First-principles data

Task: estimate the r2SCAN result for protoenstatite (magnesium metasilicate).
Answer: mean atomic volume 10.7 Å3/atom
As measured, MgSiO3 (Pbcn) has a volume of 10.75 Å³/atom (diffraction).

Q: What does r2SCAN give for La₂BeO₄ [Pnma, No. 62]?
A: The heat of formation is -3.46 eV/atom.

Task: estimate the PBEsol result for HfZr₃N₄ [I4/mmm, No. 139].
Answer: frequency of the lowest Γ-point optical mode (negative values denote imaginary frequencies) 136.2 1/cm, ρab (phonon-limited, 300 K) 11.24 uOhm cm, e-ph resistivity at 300 K (I ∥ c) 13.73 uOhm cm, electron-phonon coupling constant λ 0.684 and electron mean free path λ (300 K) 6.125 nm

Q: What does PET-OMAD-S (machine-learned potential) give for paraelectric strontium bismuth tantalum oxide [I4/mmm, No. 139] ((001) biaxial strain, ε∥ = -3%, ε⊥ = 0)?
A: The energy relative to the unstrained structure is 33.79 meV per atom and the ⟨σ∥⟩ (tension positive) is -14.46 GPa.

Q: What does MACE-MPA-0 (machine-learned potential) give for HgBa₂CuO₄ [P4/mmm, No. 123] (uniaxially strained by +1.5% along [100], zero transverse strain)?
A: The energy relative to the unstrained structure is 1.615 meV per atom and the uniaxial stress σ (positive in tension) is 1.786 GPa.

Q: What does PBE give for SnGe(0001) [P-6m2, No. 187] (21.1 Å thick hydrogen-passivated film)?
A: The DOS near EF (about ±0.2 eV) is 0.020 states/eV per atom.

Task: estimate the HSE06 result for Na₂TiO₃ [C2/c, No. 15] (remark: without LO-TO splitting).
Answer: top zone-centre optical mode 813 1/cm

Task: estimate the r2SCAN result for SrMg₂Sb₂ [P-3m1, No. 164] (biaxially strained by -2% in the (0001) plane).
Answer: energy relative to the unstrained structure 7.817 meV per atom and ⟨σ∥⟩ (tension positive) -2.091 GPa

Task: estimate the PBEsol, quasi-harmonic to first order result for Mg₂Zn₂Mo₅N₉ [P-6m2, No. 187].
Answer: orientationally averaged linear TEC α at T = 300 K (GGA-PBEsol) 6.5 ppm/°C, average linear thermal expansion coefficient from 300 to 1000 K calculated with PBEsol 8.0 ppm/°C, mode-averaged Grüneisen parameter at 300 K calculated with the PBEsol functional 1.68 and PBEsol temperature derivative of pressure at constant volume at 300 K 5.17 MPa/K

Q: What does r2SCAN+rVV10 give for Rb₂SiI₆ [P4/mnc, No. 128]?
A: The calculated density is 4.57 g/cc, the energy above the convex hull of competing phases is 76 meV per atom and the cohesive energy per atom is 2.59 eV/atom.

Q: What does r2SCAN+rVV10 give for Hg₇Si₁₆O₃₂Cl₁₄ [P-1, No. 2]?
A: The heat of formation is -2.35 eV/atom.

Task: estimate the PBEsol+DMFT at 600 K with a fixed double counting result for full-Heusler Fe₂VSi (double counting: fixed, kelvin: 600).
Answer: magnetic-ion character at the poorer band edge in DMFT, set to 0 if gapless or if a wide band determines the gap 0.0 %

Q: What does r2SCAN+rVV10 give for LiCrO₂ (lithium chromite) [R3m, No. 160]?
A: The net magnetic moment μ is 0.00 μB/atom.

Q: What does HSE06 give for Li₂ZrF₆ (dilithium hexafluorozirconate) [P4₂/mnm, No. 136]?
A: The calculated lowest direct bandgap is 8.85 eV.

Task: estimate the r2SCAN result for PbLa₂S₄ [I-42d, No. 122] (remark: without LO-TO splitting).
Answer: top zone-centre optical mode 278 1/cm

Q: What does PBEsol give for BaSrTe4 [I422]?
A: The mean atomic volume is 35.4 Å3/atom.

Q: What does r2SCAN give for delafossite LuAgO2 [R-3m]?
A: The calculated density is 8.38 g/cc, the energy above the convex hull of competing phases is -4 meV per atom and the cohesive energy per atom is 5.69 eV/atom.

Task: estimate the r2SCAN result for AuCuSn₂ [P-6m2, No. 187].
Answer: DOS near EF (about ±0.2 eV) 0.322 states/eV per atom

Task: estimate the PBEsol result for cuprite (red copper oxide) (at p = 12 GPa).
Answer: mean atomic volume 11.7 Å3/atom
As measured, Cu2O (Pn-3m) at ambient pressure has a volume of 12.97 Å³/atom (diffraction).

Task: estimate the r2SCAN result for MgS₂ [Pnnm, No. 58].
Answer: net magnetic moment μ 0.00 μB/atom

Q: What does r2SCAN give for Nb₅Ge₂B [I4/mcm, No. 140]?
A: The calculated density is 8.29 g/cc, the energy above the convex hull of competing phases is 71 meV per atom, the cohesive energy per atom is 6.31 eV/atom and the DOS at the Fermi level is 0.46 per eV per atom.

Q: What does r2SCAN give for YbCuGe [P6₃/mmc, No. 194]?
A: The mean atomic volume is 19.1 Å3/atom.
Measurements on YbCuGe (P63mc) find a volume of 18.04 Å³/atom (diffraction).

Q: What does PBE give for NiPt₃Si₄ [I4mm, No. 107]?
A: The heat of formation is -0.54 eV/atom.

Task: estimate the r2SCAN result for Li₄Cu₂NiO₅ [C2/m, No. 12].
Answer: heat of formation -1.42 eV/atom

Q: What does MACE-MPA-0+D3(BJ) (machine-learned potential) give for K₃Cl₂I [P-6m2, No. 187] (remark: without LO-TO splitting)?
A: The top zone-centre optical mode is 199 1/cm.

Q: What does r2SCAN+rVV10 with independent particles and HSE06's gap, where absorption reaches 1 per μm give for InSb₂S₄Cl [C2/m, No. 12] (remark: by direct transitions alone, 0.38 eV above the indirect gap)?
A: The absorption onset (α = 1 μm⁻¹) is 2.26 eV.

Task: estimate the r2SCAN result for CaIrGe₃ [I4mm, No. 107].
Answer: mean atomic volume 19.5 Å3/atom

Task: estimate the r2SCAN+rVV10 result for Ba₃SbI₃ [Pmmm, No. 47].
Answer: mean atomic volume 48.6 Å3/atom

Task: estimate the PBE result for BeAlB [P-62m].
Answer: mean atomic volume 9.2 Å3/atom

Task: estimate the r2SCAN+rVV10 result for KLi₂Be₃P₃ [P-31m, No. 162].
Answer: net magnetic moment μ 0.00 μB/atom

Task: estimate the r2SCAN+rVV10 result for Rb3NbTe4 [P-421c].
Answer: low-frequency dielectric constant 8.1

Q: What does anisotropic Eliashberg theory in PBEsol give for Pd₂GaSi [Fm-3m, No. 225]?
A: The anisotropic Eliashberg Tc is 4.4 K.